Q: What does r2SCAN+U give for InCr(BF4)F2 in P1?
A: The formation energy is -2.64 eV per atom.

Q: What does r2SCAN+rVV10 give for tetragonal La2YSnN in P4/mmm?
A: The shear modulus is 46.8 GPa, the Young's modulus is 118 GPa, the Poisson ratio is 0.26, the density is 6.64 g/cm³, the hydrostatic bulk modulus is 81.6 GPa and the universal anisotropy index is 0.40.

Task: estimate the DFT (r2SCAN) result for tetragonal Fe2Co in I4/mmm.
Answer: log moment slope with log volume 0.36 and hydrostatic bulk modulus 199 GPa

Task: estimate the DFT (r2SCAN) result for IrPS in Pca21.
Answer: nearest neighbours (P–S) 2.18 Å and nearest neighbours (Ir–P) 2.33 Å

Task: estimate the SevenNet-l3i5 (machine-learned potential) result for rhombohedral CdSe in R3m.
Answer: volume 30.0 Å³ per atom
As measured, CdSe (P63mc) has a volume of 28.05 Å³/atom (diffraction).

Task: estimate the DFT (r2SCAN) result for Ti3Ni12Si in P4/mmm.
Answer: interband ε2 (3 eV) 20 and interband ε2 (5 eV) 7.9

Q: What does DFT (r2SCAN) give for tetragonal Pd2AgTl in P4/mmm?
A: The unscreened plasma energy of free electrons is 3.95 eV, the least unscreened plasma energy over polarisations is 3.51 eV, the plasmonic quality −ε1/ε2 at 633 nm is 0.38, the sunlight absorbed by an opaque piece is 34 %, the daylight through a 10 nm film is 25 % and the width of hyperbolic range is 0.00 eV.

Task: estimate the SCAN result for epsilon1-Cu3Ge (+3% biaxial strain in the (010) plane, other dimensions held).
Answer: density of states within about 0.2 eV of the Fermi level 0.282 states/eV per atom

Task: estimate the DFT-LDA result for hexagonal Zr2FeAl3 in P63/mmc (remark: not the ground state; doubtful).
Answer: largest spin moment on one atom 0.002 μB

Q: What does DFT (PBEsol) give for orthorhombic SrAg2GaZn in Imm2?
A: The lowest optical phonon at the zone centre (negative if imaginary) is 29.52 cm⁻¹.

Task: estimate the DFT (r2SCAN) result for orthorhombic ZrTiSi4 in Amm2.
Answer: elastic constant (C11) 310 GPa, elastic constant (C12) 89.0 GPa, elastic constant (C13) 65.9 GPa, elastic constant (C22) 264 GPa, elastic constant (C23) 74.5 GPa and elastic constant (C33) 190 GPa

Task: estimate the r2SCAN+rVV10 shifted to the HSE06 gap result for monoclinic NaBeInF4 in P21/m.
Answer: refractive index at long wavelengths 1.70, electronic permittivity 2.88, refractive index at 589 nm 1.76, birefringence at long wavelengths 0.165, birefringence at 589 nm 0.225 and Abbe number 14

Q: What does r2SCAN+rVV10 with HSE06 band edges give for Fm-3m BaF2(111) on F-43m AlSb(111)A, fit 3?
A: The valence offset (film less substrate) is -5.84 eV and the conduction offset (film less substrate) is 1.44 eV.

Task: estimate the DFT (r2SCAN) result for amorphous Co88Zr12 alloy (remark: a learned potential made the glass; this method failed its lab check).
Answer: vibrational thermal conductivity at 300 K 0.86 W/(m K)

Task: estimate the r2SCAN+rVV10 result for anti-ThCr2Si2-type Gd2BiO2(001)/mullite-type Bi2Al4O9(001).
Answer: shortest distance across 2.26 Å and interface dipole 1.08 eV

Task: estimate the r2SCAN with HSE06 band edges result for a samarium atom occupying a neodymium lattice site in monoclinic Nd(SO4)(OH) in P21/c (in the growth that favours it most) (remark: further charges may be stable).
Answer: formation energy with Fermi level at valence band top (charge 0) 0.06 eV

Task: estimate the DFT (r2SCAN) result for LaSb5O12 in R-3m.
Answer: field gradient Vzz (La) 0.40 ×10²¹ V/m², field gradient's asymmetry (La) 0.00, quadrupole coupling size (La) 1.97 MHz and highest NQR line (La) 0.422 MHz

Q: What does r2SCAN+rVV10 give for orthorhombic Ga2ThBr6 in Pnnm (remark: has imaginary modes)?
A: The most imaginary phonon frequency is -17 cm-1, the highest phonon frequency is 201 cm-1 and the highest longitudinal phonon frequency at gamma is 201 cm-1.

Task: estimate the r2SCAN+rVV10 result for KBr·H2O in Pmma.
Answer: formation energy -1.40 eV per atom

Q: What does hybrid DFT (HSE06) give for Mg on Si's site next to Mg on Si's site in 4H-SiC in P63mc (remark: Mg_Si–Mg_Si(-4) may not be converged; Mg_Si–Mg_Si can rearrange into a lower defect)?
A: The binding energy (positive if they attract) (Fermi level at the conduction band's bottom) is -1.96 eV.

Q: What does DFT (r2SCAN) give for tetragonal BaCaLaBiO6 in P42/nnm?
A: The mean electron effective mass is 0.82 electron masses.

Q: What does PBEsol+DMFT at 600 K give for pyrochlore Bi2Ru2O7?
A: The magnetic ions' share of the states at the poorer edge of the gap by DMFT, taken as 0 if there is no gap or a wide band sets it is 0.00 %.

Q: What does DFT (r2SCAN) give for tetragonal Sr4Sn2N in I41/amd?
A: The log moment slope with log volume is -0.17 and the hydrostatic bulk modulus is 39.8 GPa.

Q: What does r2SCAN+rVV10 shifted to the HSE06 gap give for tetragonal Rb2CaCdAs2 in P-4m2?
A: The theoretical onset above band gap is 0.12 eV, the onset of direct absorption at 10 per μm is 2.41 eV, the direct absorption at 589 nm is 6.7 per μm and the efficiency of an ideal solar cell 0.5 μm thick by direct absorption is 29.0 %.

Q: What does DFT (r2SCAN) give for monoclinic Zr2BeAs in P21/m?
A: The permittivity at 633 nm (ε1) is 4.5 and the permittivity at 633 nm (ε2) is 16.

Task: estimate the DFT (r2SCAN) result for orthorhombic LiLa4CuO8 in Cmmm.
Answer: mean phonon frequency (Li) 415 cm-1, mean phonon frequency (La) 133 cm-1, mean phonon frequency (Cu) 309 cm-1 and mean phonon frequency (O) 350 cm-1

Q: What does vdW-DF2 give for monoclinic Ni2GaSnAl in P2/c (2 + 2 superlattice) (remark: doubtful: it includes the strain energy of another functional's geometry)?
A: The formation energy is -0.06 eV per atom.

Q: What does HSEsol give for Rh2In3 in P-3m1?
A: The theoretical band gap is 0.00 eV.

Q: What does DFT (r2SCAN) give for the Ir/a-HfO2 interface (remark: a learned potential made the glass)?
A: The work function of the parted electrode is 5.247 eV and the unrelaxed work of separation is 1.911 J/m².

Task: estimate the r2SCAN+rVV10 and r2SCAN result for monoclinic GaAlSe3 in Cc (remark: signs depend on the cell's orientation).
Answer: piezoelectric stress coefficient (e11) 0.14 C/m², piezoelectric stress coefficient (e12) -0.13 C/m², piezoelectric stress coefficient (e13) -0.02 C/m², piezoelectric stress coefficient (e15) 0.07 C/m², piezoelectric stress coefficient (e24) -0.05 C/m² and piezoelectric stress coefficient (e26) -0.07 C/m²

Q: What does DFT-LDA give for a nanosheet of monoclinic MnS6F2 in C2/m (2 layers) (remark: not the ground state)?
A: The cleavage energy is 0.39 J/m².

Q: What does SOGGA give for monoclinic ZrW2TaC4 in C2/m?
A: The theoretical band gap is 0.00 eV.